Calculated properties

crystal & space group & method & result & experimental value \\
\hline
tetragonal Sr2CuFeO6 & P4/mmm & r2SCAN+U & energy above the convex hull 84 meV per atom; D(EF) 0.39 per eV per atom; bare Sommerfeld coefficient 9.2 mJ/(mol K²); mass density 5.71 g/cm³ & - \\
pyrite-type iron diselenide (FeSe2) & - & DFT (r2SCAN) & phonon contribution to the entropy (T = 50 K) 3.0 J/(mol K); phonon contribution to the entropy (T = 100 K) 17.7 J/(mol K); phonon contribution to the entropy (T = 200 K) 51.9 J/(mol K); phonon contribution to the entropy (T = 298 K) 77.7 J/(mol K); phonon contribution to the entropy (T = 600 K) 127.5 J/(mol K); phonon contribution to the entropy (T = 1000 K) 165.0 J/(mol K) & FeSe2 (Pnnm): standard entropy 86.79 J/(mol K) (298.15 K, quoted from a thermodynamic data assessment) \\
orthorhombic W2MoAl & Ama2 & DFT (r2SCAN) & energy above the convex hull 17 meV per atom; cohesive energy (E_coh) 6.43 eV atom⁻¹; D(EF) 0.43 per eV per atom; bare Sommerfeld coefficient 4.04 mJ/(mol K²); mass density 13.33 g/cm³; formation energy per atom including spin-orbit coupling -0.126 eV atom⁻¹ & - \\
La2YBi3 & Immm & r2SCAN+rVV10 & energy above the convex hull 14 meV per atom; cohesive energy (E_coh) 4.64 eV atom⁻¹; D(EF) 0.10 per eV per atom; bare Sommerfeld coefficient 1.38 mJ/(mol K²); mass density 7.94 g/cm³; formation energy per atom including spin-orbit coupling -1.226 eV atom⁻¹ & - \\
C40 niobium disilicide (NbSi2) & P6222 & DFT (r2SCAN) & specific heat c at T = 300 K 0.443 J/g·K; electronic heat capacity 0.6 J/(mol K) & - \\
hexagonal BaPdAg & P-6m2 & DFT (r2SCAN) & energy above the convex hull 61 meV per atom; cohesive energy (E_coh) 3.41 eV atom⁻¹; D(EF) 0.34 per eV per atom; bare Sommerfeld coefficient 2.40 mJ/(mol K²); mass density 7.02 g/cm³ & - \\
hexagonal Sc3NiGa2Al3 & P-62m & PBEsol+DMFT & coefficient of the T-linear term in the electronic heat capacity 6.768 mJ/(mol K²) & - \\
hexagonal La6AuSn2 & P-62m & DFT (r2SCAN) & energy above the convex hull 14 meV per atom; cohesive energy (E_coh) 4.42 eV atom⁻¹; D(EF) 0.73 per eV per atom; bare Sommerfeld coefficient 15.39 mJ/(mol K²); mass density 7.06 g/cm³; formation energy per atom including spin-orbit coupling -0.709 eV atom⁻¹ & - \\